DFT results

Task: estimate the r2SCAN+U result for tetragonal BaYCuFeO$_5$ (P4mm, tetragonal).
Answer: modulus of elasticity in shear 65.0 GPa, Young's modulus 166 GPa, Poisson ratio (ν) 0.28, mass density 6.10 g/cm3, bulk modulus 105 GPa and universal anisotropy index A^U 1.3

Q: What does DFT (r2SCAN) give for monoclinic Ag$_2$ZnSiS$_3$Se (Cm, monoclinic) (remark: doubtful)?
A: The harmonic mean of the directional hole effective masses is 0.906 m0.

Task: estimate the hybrid DFT (HSE06) result for orthorhombic RbAgAc$_2$F$_8$ (Pmmm, orthorhombic).
Answer: calculated energy band gap 5.4 eV

Task: estimate the DFT-PBEsol result for rhombohedral LiScPb$_2$O$_6$ (R3, rhombohedral) (remark: doubtful).
Answer: harmonic mean of the directional hole effective masses 2.487 m0

Task: estimate the DFT (r2SCAN) result for tetragonal CsNaU$_2$O$_7$ (P4/mmm, tetragonal).
Answer: electron DOS effective mass 12 m0, conduction-band effective DOS at 300 K 1.1e+21 per cm³, CB1–CB2 separation 0.03 eV, m$_h$* 1.2 m0, DOS effective mass m*$_{DOS}$ (holes) 1.3 m0 and effective density of states in the valence band at 300 K 3.5e+19 per cm³

Q: What does r2SCAN+SOC give for mobile electrons in orthorhombic Sr$_2$MgBi$_2$ (Cmc2$_1$, orthorhombic) (remark: The undoped crystal's own electrons and holes change the coefficient by 10 μV/K or more up to 10¹⁸ per cm³ at 600 K and up to 10¹⁹ at 900 K, and the second set's often at heavier doping and lower temperature too. Those values hang on the gap, and on giving electrons and holes the same relaxation time. r2SCAN usually makes a gap too narrow. HSE06 gives these bands a gap of 0.47 eV)?
A: The (PF/τ)_max (900 K, abs(S) ≥ 100 μV/K) is 20 ×10¹⁰ W/(m K² s).

Task: estimate the DFT (r2SCAN) result for the (211) surface of Fe2CuGe2 (Pmma).
Answer: γ$_{surf}$ 1.5 J/m2

Q: What does DFT (r2SCAN) give for cubic Ti$_4$Fe$_2$O (Fd$\bar{3}$m, cubic)?
A: The position of the reflectivity dip is 550 nm and the dip reflectivity R$_{dip}$ is 51 %.

Q: What does r2SCAN+rVV10 give for monoclinic Ba$_3$GeN (C2/m, monoclinic)?
A: The bulk modulus B$_0$ is 26 GPa.

Task: estimate the rVV10 result for In2SeS (Pmn21).
Answer: bulk modulus B$_0$ 29 GPa

Q: What does DFT (r2SCAN) give for K3Tm(PO4)2 (P21/m)?
A: The electronic part of the relative permittivity (ε$_{el}$) is 2.69, the lattice contribution to the static dielectric constant is 5.98, the refraction index is 1.64, the n$_{max}$ − n$_{min}$ is 0.041, the R (below E$_g$) is 0.059 and the electronic polarizability volume is 16.4 Å³ per formula unit.

Task: estimate the r2SCAN+rVV10 result for monoclinic PdN$_2$F$_3$ (C2/m, monoclinic).
Answer: total magnetic moment per atom 0.0 Bohr magnetons per atom

Q: What does r2SCAN+rVV10 give for rhombohedral VBSe$_3$ (R$\bar{3}$, rhombohedral) (at 300 K)?
A: The frequency at 50% cumulative lattice thermal conductivity is 54 cm-1 and the frequency at 90% cumulative lattice thermal conductivity is 132 cm-1.

Task: estimate the DFT (r2SCAN) result for a K interstitial defect (K$_\text{i}$) in a-Ga$_2$O$_3$ (mean over sites, Fermi level at the valence band's top, against bcc K) (remark: the same calculation in HSE06 failed its lab check; a learned potential made the glass; only 1 of 6 sites gave a value).
Answer: formation energy in charge state 0 1.99 eV

Q: What does DFT (r2SCAN) give for CdGaAlSe3Te (P1)?
A: The calculated energy band gap is 2.1 eV.

Task: estimate the r2SCAN+rVV10 result for orthorhombic Tl$_2$Cu$_2$GeTe$_4$ (Fmm2, orthorhombic).
Answer: Te 5p partial density of states at the Fermi level per eV per Te atom 0.022

Q: What does MS-PBEl give for rock-salt niobium monocarbide (Fm$\bar{3}$m, cubic) (-1.6% biaxial strain in the (110) plane)?
A: The volume per atom is 11 Å³ per atom.
When unstrained NbC (Fm-3m) is measured, the volume is 11.16 Å³/atom (diffraction).

Q: What does DFT (r2SCAN) give for hexagonal Zr$_5$AlSb$_3$ (P6$_3$/mcm, hexagonal)?
A: The bulk modulus B$_0$ is 118 GPa.

Task: estimate the PBE+U result for Sr5V5O14 (P-3m1).
Answer: largest on-site spin moment 2.370 μ_B

Q: What does DFT (r2SCAN) give for tetragonal CuMg$_4$O$_5$ (I4/mmm, tetragonal)?
A: The volume per atom is 9 Å³ per atom.

Q: What does r2SCAN+SOC give for CaZnOS (Cmc21)?
A: The spin splitting of the valence band is 0.00 meV and the spin splitting of the conduction band is 0.00 meV.

Q: What does r2SCAN+U+rVV10 give for monoclinic Tl$_2$MnCl$_5$ (Cm, monoclinic)?
A: The electron DOS effective mass is 3.9 m0, the conduction-band effective DOS at 300 K is 1.9e+20 per cm³, the E(next same-spin CB) − E(lowest CB) is 2.99 eV, the spin splitting between the conduction band edges is 2.28 eV, the m$_h$* is 2.5 m0 and the DOS effective mass m*$_{DOS}$ (holes) is 1.9 m0.

Task: estimate the rSCAN result for L12 VIr$_3$ (+1.5% uniaxial strain along [001]).
Answer: D(E) averaged from about 0.2 eV below to about 0.2 eV above E$_F$ 0.484 states/eV per atom and avg. Fermi velocity v$_F$ 5.146 10⁵ m/s

Q: What does hybrid DFT (HSE06) give for CsAgBe2F6 (C2/c)?
A: The calculated energy band gap is 5.4 eV.